DFT results

Formula & Symmetry & Case & Method & Remark & Result & lab value \\
\hline
Ca2NBr & R-3m & - & HSE & - & computed band gap 3.55 eV & - \\
BaLiAs & P-6m2 & at a pressure of 1 GPa & LDA & - & volume 25.0 Å³ per atom & - \\
hexagonal hafnium diboride & - & - & GGA-PBEsol & - & bulk modulus 264 GPa & bulk modulus 210 GPa (298 K, derived from measured Young's and shear moduli; common value for TiB2, ZrB2 and HfB2) \\
RbCs$_{2}$I$_{3}$ & I4/mmm & uniaxial strain ε = +1.5% along [001] & WC & - & computed band gap 3.89 eV & - \\
NaAs3 & R-3m & - & GGA-PBEsol & doubtful: the cell is unstable against strain in DFT & elastic constant C11 3.83 GPa; elastic constant C12 29.46 GPa; elastic constant C13 11.03 GPa; elastic constant C33 24.08 GPa; elastic constant C44 1.50 GPa & - \\
delta-Pd2Al3 & P-3m1 & - & GGA-PBEsol & - & density of states within about 0.2 eV of the Fermi level 0.233 states/eV per atom; Drude plasma energy (mean over directions) 5.880 eV; Drude plasma energy (in the basal plane) 6.222 eV; Drude plasma energy (along c) 5.127 eV; resistivity times mean free path, ρλ (mean over directions) 13.93 10⁻¹⁶ Ω m²; resistivity times mean free path, ρλ (in the basal plane) 12.54 10⁻¹⁶ Ω m² & - \\
WC-type molybdenum monocarbide & - & uniaxial strain ε = -0.75% along [11-20] & GGA-PBEsol & - & electron-phonon coupling constant λ 0.173; electrons' mean free path at 300 K 23.55 nm & unstrained MoC (phase not stated): electron–phonon coupling constant 0.67 \\
FeCo$_{3}$S$_{8}$ & R-3 & - & r²SCAN & - & magnetic moment 0.25 μB per atom & - \\
rock-salt SrSe & Fm-3m & - & GGA-PBE & - & volume 31.2 Å³ per atom & volume 30.23 Å³/atom (diffraction) \\
IrEuSi & I4$_{1}$md & - & r²SCAN & - & volume 20.9 Å³ per atom & - \\
Pt$_{3}$B$_{2}$ & R-3c & spin polarisation off & r²SCAN & - & formation energy -0.25 eV per atom & - \\
AlLiGe$_{2}$As$_{4}$ & I-4 & - & r²SCAN+rVV10 & - & density 4.43 g/cm³; energy above competing phases 29 meV/atom; cohesive energy 3.51 eV/atom & - \\
FeO$_{5}$S & C2/c & - & r²SCAN+U & - & largest atomic moment 3.30 μB; magnetisation 0.00 T; lead of parallel spins over the best other order -16 meV per magnetic atom & - \\
Ag$_{2}$Mg$_{2}$Sr & I4/mmm & - & r²SCAN & - & phonon-limited resistivity at 300 K 10.0 μΩ cm & - \\
AlSb & F-43m & +3% uniaxial strain along [110], other dimensions held & HSE & - & computed band gap 1.62 eV & unstrained AlSb (F-43m): band gap 1.65 eV (300 K) \\
AlGa$_{2}$Sb$_{3}$ & Imm2 & - & PET-OMat-S (machine-learned potential) & - & shear modulus (Hill average) 29.49 GPa; Young's modulus (Hill average) 73.25 GPa & - \\
Ga$_{3}$P$_{2}$Sb & I-4m2 & - & WC & - & electron effective mass 0.07 electron masses & - \\
Cs4Au3F13 & C2 & - & GGA-PBEsol & - & volume 20.9 Å³ per atom & - \\
Al$_{3}$Cu$_{2}$ & P-3m1 & (0001)-plane biaxial strain: -1% & GGA-PBEsol & - & phonon-limited resistivity at 300 K 6.8 μΩ cm & - \\
LiSi$_{2}$As$_{3}$ & Cc & - & r²SCAN+D4 & - & density-of-states mass of the electrons 0.71 mₑ; electrons' least distance to the next band, among the states near their edge 0.63 eV; electron mass in the lightest direction 0.15 mₑ; electron mass in the heaviest direction 1.04 mₑ; electrons' distance to the next band at their edge 0.78 eV; density-of-states mass of the holes 0.68 mₑ & - \\
BaMg(CO3)2 & R-3m & - & r²SCAN+rVV10 & - & magnetic moment 0.00 μB per atom & - \\
cubic lithium sulphide & - & uniaxial strain ε = -2% along [111] & GGA-PBE & - & energy relative to the unstrained cell 1.569 meV/atom; uniaxial stress, positive in tension -1.636 GPa & - \\
Mg2FeAl3S8 & R3m & - & r²SCAN & - & volume 18.8 Å³ per atom & - \\
GaB$_{2}$N$_{2}$P & I-4m2 & (001)-plane biaxial strain: +1.2% & HSE03 & - & computed band gap 1.59 eV & - \\